Simulation summary

At the DFT-HSE06 level, interstitial Cu in amorphous Sc2O3 (remark: this method missed its lab check; a learned potential made the glass) shows a standard deviation over sites of the vertical level above valence band (charge +2 to +1) of 0.37 eV, a standard deviation over sites of the vertical level above valence band (charge +1 to +2) of 0.70 eV, a standard deviation over sites of the vertical level above valence band (charge 0 to +1) of 0.34 eV, a standard deviation over sites of the vertical level above valence band (charge 0 to -1) of 0.25 eV and a standard deviation over sites of the vertical level above valence band (charge -1 to 0) of 0.07 eV.
At the HISS level, BaRh2As2 (I4/mmm) (on the lattice of BaRh2P2) (remark: without LO-TO splitting) shows a highest zone-center phonon of 303 cm-1.
At the DFT-r2SCAN level, LiNO3 (R-3c) shows a formation energy of -1.03 eV/atom. When LiNO3 (R-3c) is measured, the formation enthalpy is -482.9 kJ/mol (298.15 K, National Bureau of Standards evaluation of thermochemical measurements).
According to DFT-HSE06, NaNbO$_{6}$RaTi (#216) has a computed band gap of 3.02 eV.
According to DFT-PBEsol, TlFeCl$_{6}$ (thallium iron chloride) (#148) (all spins aligned parallel) has a largest spin moment on one atom of 3.751 μB.
At the DFT-r2SCAN level, intermetallic NbVCo$_{6}$ (#160) shows a nearest neighbours (V–Co) of 2.41 Å, a nearest neighbours (Co–Co) of 2.43 Å and a nearest neighbours (Nb–Co) of 2.51 Å.
At the r²SCAN + spin-orbit coupling level, low-temperature GeS$_{2}$ (#43) shows a valence spin splitting of 0.00 meV and a conduction spin splitting of 8 meV.
According to r²SCAN's bands fitted to HSE06's (with spin-orbit coupling), Ca$_{3}$PbSe$_{4}$ (calcium lead selenide) (#47) has a band gap of the bands used, in HSE06 with spin-orbit coupling of 1.88 eV.
At the DFT-r2SCAN level, intermetallic Sc$_{6}$Ru$_{5}$Ag (#71) shows a computed band gap of 0.00 eV.
At the rVV10 level, AsS$_{3}$Sn (#148) shows an electron effective mass of 0.37 m_e.
According to DFT-r2SCAN, LiTlSSe (Cc) has a hole mass (harmonic mean over directions) of 0.458 m_e.
At the DFT-r2SCAN level, the (0 0 1) surface plane of KNaRu$_{2}$O$_{6}$ (potassium sodium ruthenium oxide) (#123) (remark: may be polar) shows a surface energy of 0.91 J/m2.
At the DFT-r2SCAN level, B$_{2}$O$_{6}$ScTm (#148) shows a lattice thermal conductivity along a at 300 K by the Boltzmann equation in r2SCAN of 9.25 W/(m K), a lattice thermal conductivity along b at 300 K by the Boltzmann equation in r2SCAN of 9.25 W/(m K), a lattice thermal conductivity along c at 300 K by the Boltzmann equation in r2SCAN of 7.85 W/(m K), a free path beyond which half of the heat is carried at 300 K by the Boltzmann equation in r2SCAN of 61.8 nm, a mean lattice thermal conductivity with one isotope of each element at 300 K by the Boltzmann equation in r2SCAN of 8.90 W/(m K) and a share of the heat-carrying phonons' scattering that is by four-phonon collisions at 300 K by the Boltzmann equation in r2SCAN of 4.1 %.
At the DFT-r2SCAN level, Sc$_{3}$GaO$_{6}$ (scandium gallium oxide) (#148) shows a formation energy of -3.40 eV/atom.
At the r²SCAN shifted to the HSE06 gap level, NaGeH (P21/m) shows a refractive index at long wavelengths of 3.07, an electronic permittivity of 9.41, a refractive index at 589 nm of 3.47, a birefringence at long wavelengths of 1.065, a birefringence at 589 nm of 1.861 and an onset of direct absorption at 1 per μm of 0.63 eV.
At the r²SCAN+rVV10 with HSE06 band edges level, the cubic LaRh$_{2}$ (111)/rhombohedral MgB$_{9}$N (0001) interface (remark: this method failed a lab check: a barrier's change between two metals on one substrate) shows an electron barrier of 1.27 eV and a hole barrier of 1.08 eV.
At the AM05 level, HfTaTi3Ir (R3m) shows a density of states within about 0.4 eV of the Fermi level of 0.991 states/eV per atom.
At the DFT-HSE06 level, the Br$_{6}$Eu$_{4}$O (10-10) surface (#186) (terminated by Br over 2 Br, from the bulk band edges) shows a surface electron affinity of 1.96 eV.
According to DFT-r2SCAN, Sc$_{2}$HfN$_{3}$ (scandium hafnium nitride) (#164) has a quadrupole coupling size (Hf) of 36.1 MHz and a highest NQR line (Hf) of 7.74 MHz.
According to DFT-HSE06, S on the P site (SP) in CdGa$_{4}$P$_{4}$S (#160) (crystallographic site 3a located at 0, 0, 0.05) has a transition level above valence band (+1/0) of 2.34 eV and a transition level below conduction band (+1/0) of 0.02 eV.
At the DFT-r2SCAN level, BiPdF$_{6}$ (bismuth palladium fluoride) (#225) shows an electrons per atom (filled shells, Bi 6s) of 1.7, a band centre from the Fermi level (filled shells, Bi 6s) of -8.37 eV, an electrons per atom (filled shells, Bi 6p) of 0.9, a band centre from the Fermi level (filled shells, Bi 6p) of -5.76 eV, an electrons per atom (filled shells, Pd 4d) of 7.9 and a band centre from the Fermi level (filled shells, Pd 4d) of -2.96 eV.
At the DFT-r2SCAN level, Hf2ON2 (P1) shows a volume of 12.7 Å³/atom.
According to r²SCAN with HSE06 band edges, F replacing O (FO) in As$_{2}$Cd$_{3}$O$_{8}$ (#14) (Wyckoff position 4e at (0.12, 0.56, 0.11)) has a transition level above valence band (+1/-1) of 2.91 eV and a transition level below conduction band (+1/-1) of 0.60 eV.
According to r²SCAN+rVV10, Na2AgICl6 (P1) has a field gradient Vzz (Ag) of -12.7 ×10²¹ V/m², a field gradient's asymmetry (Ag) of 0.61, a field gradient Vzz (I) of -172 ×10²¹ V/m², a field gradient's asymmetry (I) of 0.09, a quadrupole coupling size (I) of 2866 MHz and a highest NQR line (I) of 858 MHz.
At the DFT-PBEsol level, K2TlScCl6 (P4/mmm) shows a volume of 32.0 Å³/atom.
At the DFT-r2SCAN level, one tellurium and one zirconium atom with their lattice sites swapped in Zr$_{5}$Te$_{4}$ (zirconium telluride) (#87) (charge: 0) shows an energy to exchange two nearby atoms of 3.82 eV.
According to DFT-r2SCAN, intermetallic MgPtZn$_{2}$ (#225) has a unscreened plasma energy of free electrons of 8.29 eV, a lowest plasmon of 2.47 eV, a width of clear window above plasmon of 0.00 eV, a plasmonic quality −ε1/ε2 at 633 nm of 4.0, a sunlight absorbed by an opaque piece of 23 % and a daylight through a 10 nm film of 67 %.
According to r²SCAN+SOC, intermetallic TiZnGa (#187) has a volume of 15.1 Å³/atom.
According to DFT-r2SCAN, NiS (nickel sulfide) (#136) has a permittivity at 633 nm (ε1) of -13 and a permittivity at 633 nm (ε2) of 14.
According to r²SCAN+rVV10, As$_{4}$La$_{5}$Te (#12) has a width of hyperbolic range of 0.00 eV and a mean interband ε2 from 800 to 2500 nm of 0.45.
At the DFT-r2SCAN level, CeIr2Si2 (I4/mmm) shows a mean Bader charge (Ce) of 1.58 e, a mean Bader charge (Ir) of -1.48 e and a mean Bader charge (Si) of 0.68 e.
At the r²SCAN+U level, Mg$_{4}$VO$_{5}$ (magnesium vanadium oxide) (#12) shows a largest atomic moment of 2.20 μB, a magnetisation of 0.00 T and a lead of parallel spins over the best other order of -142 meV per magnetic atom.